## orthorhombic Sr2Ga2O5 (Pbca, #61)
r2SCAN results
remark: without LO-TO splitting
highest zone-center phonon frequency: 753 cm-1

## hexagonal yttrium fluoride carbonate (P-62m, #189)
r2SCAN results
remark: has imaginary modes; without LO-TO splitting
highest zone-center phonon frequency: 1499 cm-1

## trigonal IrSF (P3m1, #156), pressure: 2 GPa
rVV10 results
remark: without LO-TO splitting
highest zone-center phonon frequency: 450 cm-1

## tetragonal SrMo2Si2C (P4/mmm, #123)
PET-OMAD-S (machine-learned potential) results
remark: without LO-TO splitting
highest zone-center phonon frequency: 590 cm-1

## monoclinic CsRb2Ir3S6 (Cm, #8), +2% biaxial (001) strain at constant perpendicular cell length
PET-MAD-S 1.6+D3(BJ) (machine-learned potential) results
remark: without LO-TO splitting
highest zone-center phonon frequency: 329 cm-1

## orthorhombic Rb2InGaH4 (Amm2, #38)
PBEsol results
remark: without LO-TO splitting
highest zone-center phonon frequency: 1568 cm-1

## monoclinic Cs2As2OF10 (P21/m, #11)
r2SCAN results
remark: has imaginary modes; without LO-TO splitting
highest zone-center phonon frequency: 847 cm-1

## BaScSiF (P4/nmm), +0.75% biaxial strain in the (100) plane
HSE06 results
remark: without LO-TO splitting
highest zone-center phonon frequency: 318 cm-1

## cubic In4P3Bi (P-43m, #215)
MACE-MPA-0 (machine-learned potential) results
remark: without LO-TO splitting
highest zone-center phonon frequency: 278 cm-1

## Al2GeTe (I-42d)
r²SCAN+rVV10 results
remark: without LO-TO splitting
highest zone-center phonon frequency: 390 cm-1

## orthorhombic W2InGaO8 (Imm2, #44), pressure: 1.5 GPa
r2SCAN results
remark: without LO-TO splitting
highest zone-center phonon frequency: 779 cm-1

## KHo(CO3)2 (C2/c)
r2SCAN results
remark: without LO-TO splitting
highest zone-center phonon frequency: 1537 cm-1

## pyrophanite (manganese metatitanate)
revPBE+D3 results
remark: D3 may have made this false; without LO-TO splitting
highest zone-center phonon frequency: 638 cm-1
measured: highest zone-centre phonon = 684 cm⁻¹ (ilmenite, ceramic, 300 K, Raman spectroscopy)

## cubic IrAsTe (P213, #198)
r2SCAN results
remark: without LO-TO splitting
highest zone-center phonon frequency: 251 cm-1

## orthorhombic Sr3PbO4 (Amm2, #38)
PBEsol results
remark: without LO-TO splitting
highest zone-center phonon frequency: 277 cm-1

## trigonal SrInP (P3m1, #156)
PET-OMAD-S (machine-learned potential) results
remark: without LO-TO splitting
highest zone-center phonon frequency: 245 cm-1

## W2ZnSi3 (P4mm)
PBEsol results
remark: without LO-TO splitting
highest zone-center phonon frequency: 390 cm-1

## tetragonal Rh2CoNiAl4 (P4mm, #99)
PET-OMat-S (machine-learned potential) results
remark: without LO-TO splitting
highest zone-center phonon frequency: 399 cm-1

## C6H11O5N (P1)
r²SCAN+rVV10 results
remark: without LO-TO splitting
highest zone-center phonon frequency: 3433 cm-1

## rhombohedral Bi6MoO12 (R-3, #148)
r2SCAN results
remark: without LO-TO splitting
highest zone-center phonon frequency: 771 cm-1

## TiVO3 (Pm-3m)
PBEsol results
remark: not the ground state; without LO-TO splitting
highest zone-center phonon frequency: 660 cm-1

## tau-Ta2Ni21B6
r2SCAN results
remark: without LO-TO splitting
highest zone-center phonon frequency: 580 cm-1

## tetragonal SrCuSF (P4/nmm, #129)
PBEsol results
remark: without LO-TO splitting
highest zone-center phonon frequency: 326 cm-1

## KNa2AuO2 (Pnnm)
SevenNet-l3i5 (machine-learned potential) results
remark: without LO-TO splitting
highest zone-center phonon frequency: 541 cm-1